Simulation summary

We ran r2SCAN meta-GGA on Co$_{4}$ZnZr$_{5}$ (space group P4/mmm) and found that its average QTAIM atomic volume of Zr is 14.9 Å3, its average QTAIM atomic volume of Co is 18.8 Å3 and its average QTAIM atomic volume of Zn is 19.5 Å3.
We ran r2SCAN meta-GGA on Li$_{2}$O$_{5}$SiTi (space group P4/nmm) and found that its energy above hull (E$_{hull}$) is 0.0 meV atom⁻¹, its cohesion energy is 5.92 eV per atom and its theoretical density is 3.11 g/cm^3.
When GaMnS$_{7}$Sm$_{3}$ (space group P6$_{3}$) is calculated with r²SCAN and HSE06, the highest polar longitudinal optical phonon frequency is 398 cm-1.
We ran r2SCAN meta-GGA on Be$_{4}$O$_{7}$Te (space group F-43m) (remark: signs depend on the cell's orientation) and found that its clamped-ion electro-optic coefficient r$_{41}$ is 0.04 pm/V.
When manganese replacing yttrium in Ba$_{2}$O$_{5}$Y$_{2}$ (space group C2/m) is calculated with r²SCAN, against HSE06's band edges, the donor ionisation energy (E$_{C}$ − E$_{D}$) is 2.60 eV, the acceptor level above the VBM is 2.47 eV and the distance of the deepest charge transition level from the closer band edge is 1.88 eV.
When C$_{4}$H$_{3}$OsO$_{4}$P (space group Cc) (cell parameters taken from C$_{4}$H$_{3}$FeO$_{4}$P) is calculated with rev-vdW-DF2, the calculated E$_{g}$ is 2.97 eV.
When the (0001) surface of 6R-TaSe2 (space group R3m) (ending in Se over Ta, Se and Se) is calculated with r²SCAN+rVV10, the electron work function is 5.48 eV. In experiments on TaSe2 (P63/mmc), the work function is 5.5 eV (film, 4 layers, in-situ ultraviolet photoemission).
When AlCaPdSi$_{2}$ (space group I-4m2) is calculated with r2SCAN meta-GGA, the EFG tensor eigenvalue V$_{zz}$ for Si is 1.24 ×10²¹ V/m² and the EFG asymmetry parameter η at the Si site is 0.42.
When O$_{6}$Rh$_{2}$W (space group P4$_{2}$/mnm) is calculated with r2SCAN meta-GGA, the C$_{11}$ is 296 GPa, the C$_{12}$ is 254 GPa, the C$_{13}$ is 198 GPa, the C$_{33}$ is 415 GPa, the C$_{44}$ is 101 GPa and the C$_{66}$ is 243 GPa.
When Bi$_{2}$FeInO$_{6}$ (space group R3) is calculated with r²SCAN+U shifted to the HSE06 gap, the ordinary refractive index at 589 nm is 2.48 and the c-axis refractive index at 589 nm is 2.38.
When BiSc$_{2}$Sn$_{3}$ (space group I4$_{1}$/amd) is calculated with r2SCAN meta-GGA, the distance between nearest tin atoms is 2.94 Å, the Sn–Bi nearest-neighbor distance is 3.05 Å and the Sc–Sn nearest-neighbor distance is 3.10 Å.
When BaCrN$_{4}$Pu (space group P-1) is calculated with r2SCAN meta-GGA, the energy above hull (E$_{hull}$) is 37 meV atom⁻¹, the cohesion energy is 5.03 eV per atom, the theoretical density is 7.16 g/cm^3 and the formation energy per atom including spin-orbit coupling is -1.060 eV per atom.
When As2Te5 (space group Fdd2) is calculated with r2SCAN meta-GGA (remark: doubtful: it relaxed to a cell whose proportions differ from the given one's by over 8%), the electron effective mass m* is 0.43 m0.
When LaSbS3 (space group Pnma) is calculated with r2SCAN meta-GGA, the hole effective mass along [100] is 0.63 m0, the effective mass of holes in the b direction is 1.0 m0 and the hole mass parallel to the c-axis is 2.6 m0.
We ran r²SCAN+rVV10 on Al$_{2}$Mg$_{2}$Se$_{5}$ (space group P-3m1) and found that its 1D u$_{rms}$(Mg) at 298 K is 0.113 Å, its 1D u$_{rms}$(Al) at 298 K is 0.099 Å and its 1D u$_{rms}$(Se) at 298 K is 0.098 Å.
When BaCu$_{3}$Zn$_{2}$ (space group Cmcm) is calculated with r2SCAN meta-GGA, the EFG tensor eigenvalue V$_{zz}$ for Ba is -8.92 ×10²¹ V/m², the EFG asymmetry parameter η at the Ba site is 0.57, the absolute value of eQV_zz/h at the barium nucleus is 50.9 MHz, the highest NQR transition frequency for Ba is 26.8 MHz, the EFG tensor eigenvalue V$_{zz}$ for Zn is 2.23 ×10²¹ V/m² and the EFG asymmetry parameter η at the Zn site is 0.72.